r2SCAN+rVV10 predicts that Tl3Ce2BiS6 (space group C2/m) has a hull distance of 1 meV per atom, a cohesive energy (E_coh) of 4.35 eV/atom, a density ρ of 6.48 g/cc and a formation energy per atom including spin-orbit coupling of -1.217 eV/atom.
r²SCAN predicts that SV (space group P-6m2, No. 187) has a cell volume per atom of 13.2 Å³/atom. Experimentally, SV (P63/mmc) has a volume of 14.21 Å³/atom (diffraction).
SCAN gives CaGe4Ir4Sr (space group Cmmm, No. 65) ((001) biaxial strain, ε∥ = +1.5%, ε⊥ = 0) a DOS within ~0.2 eV of EF of 0.246 states/eV per atom, a strain energy Es of 6.954 meV per atom and a mean in-plane normal stress in the tension-positive convention of 4.009 GPa.
r²SCAN predicts that Cr6LaS8 (space group R-3, No. 148) has a shear modulus of 38.1 GPa, a Young's modulus of elasticity of 96.1 GPa, a negative ratio of transverse to axial strain of 0.26, a density ρ of 4.22 g/cc, a bulk modulus −V(∂P/∂V) of 64.7 GPa and a universal anisotropy factor AU of 0.50.
r2SCAN+rVV10 with HSE06 band edges gives a Ge (110) [Fd-3m]/CdSnP2 (110) [I-42d] stack a valence-band edge of Ge above that of CdSnP2 of 0.80 eV and a conduction-band edge of Ge above that of CdSnP2 of 0.27 eV.
r²SCAN gives BaIn2O4 (space group Fd-3m, No. 227) a bulk modulus K of 121 GPa.
GGA-PBEsol predicts that AsO4Sc5 (space group Immm, No. 71) has a ΔHf of -2.50 eV/atom.
r2SCAN+rVV10 predicts that Fm-3m Al(100) on P6/mmm NdGa2(10-11) has a separation work of 2.02 J/m2, a shortest nearest-neighbour distance across the interface of 2.54 angstrom and a contact potential difference of 0.416 eV.
r2SCAN+U+rVV10 predicts that CdI2-type Cl2V (space group P-3m1, No. 164) (temperature: 300 K) has a phonon thermal conductivity in the a direction inside one 100 nm grain of 14 W/m-K, a lattice thermal conductivity κL of an individual 100 nm crystallite along the b axis of 14 W/m-K and a phonon thermal conductivity in the c direction inside one 100 nm grain of 1.1 W/m-K.
r2SCAN+rVV10 with HSE06 band edges predicts that Ag (111) on top of quartz-type SiO2 (0001) has a φBn of 2.24 eV. In experiments on Ag on SiO2 (amorphous), the Schottky barrier for electrons is 4.07 eV (film, SiO2 electron affinity taken as 0.9 eV, C-V).
r2SCAN+rVV10 gives InSe (space group Pmmn, No. 59) a L* of 67, a CIELAB a* (+ red, − green) of -2, a yellowness (b*) of -2 and a chroma in the CIE L*a*b* colour space of 3.
HSE06 gives a F–Zr defect pair (F_O–Zr_Y) in bixbyite O3Y2 a magnetic moment (q = +2) of 0 μB, a magnetic moment (q = +1) of 1 μB, a magnetic moment (q = 0) of 0 μB and a magnetic moment (q = -1) of 1 μB.
r²SCAN gives Al2Mg3N4 (space group C2/c, No. 15) (temperature: 600 K) a median free path of the heat carriers of 15 nm, a median group speed of heat-conducting phonon modes of 5.8 km/s and a thermal-conductivity-weighted median phonon lifetime of 2.4 ps.
r²SCAN predicts that CrLi2S4Ti (space group P2/m, No. 10) has a NN Cr–S separation of 2.43 angstrom, a NN Ti–S separation of 2.48 angstrom and a NN Li–S separation of 2.57 angstrom.
r2SCAN+rVV10 predicts that S2V (space group P6_3mc, No. 186) has a cell volume per atom of 17.6 Å³/atom.
r2SCAN+U predicts that Li2MgMnBr6 (space group R3) has a hull distance of 37 meV per atom and a density ρ of 3.90 g/cc.
GGA-PBEsol predicts that AgCuMn4Pt2 (space group C222, No. 21) has a DOS within ~0.2 eV of EF of 0.425 states/eV per atom, a degree of spin polarisation around EF of -0.38 % and a largest local spin magnetic moment μ_spin of 3.463 μB.
r²SCAN gives Zr2Ru5GeB2 (space group P4/mbm) an optical absorption per unit volume of a small spherical particle in water between 400 and 700 nm of 7.8 μm²/μm³ and an optical absorption per unit volume of a small spherical particle in water between 700 and 1350 nm of 4.4 μm²/μm³.
r2SCAN+U gives NiRhTeO6 (space group P42nm) a calculated direct gap Eg^dir of 0.23 eV and a calculated electronic band gap Eg with SOC included of 0.18 eV.
HSE06 predicts that MnC4H4O4·4H2O (space group P-1, No. 2) has a calculated direct gap Eg^dir of 5.69 eV.
GGA-PBEsol predicts that SrCaAsCl (space group R3m) has a min. optical phonon freq. at Γ (imag. as negative) of 86.69 cm^-1, a relative permittivity εr (electronic contribution, averaged over directions) of 6.054 and a directionally averaged long-wavelength refractive index of 2.460.
r²SCAN gives Ca3SbBO3 (space group P63/mmc) a cell volume per atom of 18.2 Å³/atom.
r²SCAN gives Mg3MoO6 (space group R-3) a ΔHf of -2.62 eV/atom.
HSE06 predicts that CoTa (space group Pm-3m, No. 221) (remark: not the ground state) has a ΔHf of -0.40 eV/atom.
r2SCAN+U predicts that BaO11Ti6 (space group Cmc2_1, No. 36) has a ΔHf of -3.24 eV/atom.
r2SCAN+U shifted to the HSE06 gap predicts that Mn3O4Rb2 (space group C2/c, No. 15) has a refractive index along the b axis at 589 nm of 1.96, a refractive index n at 32° from [100] (λ = 589 nm) of 1.96 and a RI at 589 nm (43° from the c axis) of 1.98.
r2SCAN+rVV10 predicts that the (110) face of InOSr3 (space group Pm-3m, No. 221) (terminated by 1.5 Sr (out of 2 Sr), with SrInO beneath) has a work function Φ of 2.88 eV.
r²SCAN gives CuNaO2 (space group C2/m, No. 12) a ΔHf of -1.16 eV/atom.
r²SCAN gives C2GeNb4P (space group P-6m2, No. 187) a worst-axis ρ0λ of 16.3 ×10⁻¹⁶ Ω m².
r²SCAN predicts that the (110) face of cubic antiperovskite AgMn3N (terminated by half a layer of MnAgN, with 2 Mn beneath) has a work function Φ of 3.76 eV.
r2SCAN+SOC predicts that AlF6LiSr (LiSAF) has a valence-band spin-splitting energy of 0.00 meV, a spin-splitting coefficient αVB of 0.00 eV Å, a CB spin splitting of 0.00 meV and a spin-splitting coefficient αCB of 0.00 eV Å.
HSE06 predicts that CuSe3SrY (space group P2_1/m, No. 11) has a calculated energy band gap of 1.49 eV.